Y2Co4Si3P (space group P4mm), -2% uniaxial strain along [110] / r2SCAN meta-GGA / mean transverse strain ε_trans 0.492 %
Sr2Zn4Ge3Si (space group P-4m2) / r2SCAN meta-GGA / reflectance trough wavelength 710 nm / reflectance at the dip 41 %
Cu3GaAl2Se6 (space group #5) / r2SCAN meta-GGA / NLO coefficient d_powder 14.8 pm/V / maximum second-order NLO coefficient d for co-polarized fundamental and SH waves 21.4 pm/V / Miller coefficient 0.049 pm/V
CaScBO4 (space group #11) / r2SCAN meta-GGA / effective mass of electrons at an angle of 4° to the normal of the (100) plane 5.6 m_e / electron effective mass perpendicular to that direction 1.1 m_e
Ag2CdSnSe2S2 (space group Fmm2), Ag vacancy / r²SCAN+rVV10 with HSE06 band edges / (-/0) acceptor level above the valence band 0.05 eV / (-/0) acceptor level below the conduction band 0.86 eV
Mg2ZnGa (space group #123) / r2SCAN meta-GGA / bulk modulus 55 GPa
Mn3OF5 (space group #12) / r²SCAN+U / bulk modulus 101 GPa
C3H11IN2 (space group #14) / r²SCAN+rVV10 / electron effective mass along the b axis 1.4 m_e / electron effective mass in a direction tilted 2 degrees from the a axis 1.5 m_e / electron effective mass at 2° from c* 19 m_e
Ga4As3P (space group #215) / HSE06 hybrid DFT / computed band gap 1.76 eV; vs experiment: Ga4As3P (alloy, F-43m): band gap 1.72 eV (film, photoluminescence)
HfSc2PdCu2Zn3 (space group #38), (001)-plane biaxial strain: +0.75% / PET-OMat-S (machine-learned potential) / elastic strain energy 0.836 meV per atom / avg. in-plane stress (+ = tension) 1.059 GPa
Ba2Ti6O11N2 (space group Cm) / HSE06 hybrid DFT / computed direct band gap 3.55 eV / computed electronic band gap Eg with SOC included 3.51 eV
YNiO3 (space group #14) / r²SCAN+U / E_form -2.51 eV/atom
cubic Laves phase HfFe2, (110)-oriented surface, top layer Fe, then HfFe / r2SCAN meta-GGA / work function 3.97 eV
Ru2TiSi (space group #225) / r2SCAN meta-GGA / average Ru Bader charge -0.88 e / average Ti Bader charge 1.47 e / average Si Bader charge 0.29 e
Ca3SiO (space group Imma) / HSE06 + SOC / intrinsic conductivity per unit relaxation time (σ/τ) at T = 300 K 2e-05 ×10¹⁸ per Ω m s / intrinsic conductivity per unit relaxation time (σ/τ) at T = 600 K 0.019 ×10¹⁸ per Ω m s / intrinsic conductivity per unit relaxation time (σ/τ) at T = 900 K 0.23 ×10¹⁸ per Ω m s
Fe(SO4)F (space group P-1) / r²SCAN+U / second-order elastic constant C24 -0.2 GPa / second-order elastic constant C25 -9.7 GPa / second-order elastic constant C26 2.1 GPa / second-order elastic constant C34 -16.1 GPa / second-order elastic constant C35 1.9 GPa / second-order elastic constant C36 -8.9 GPa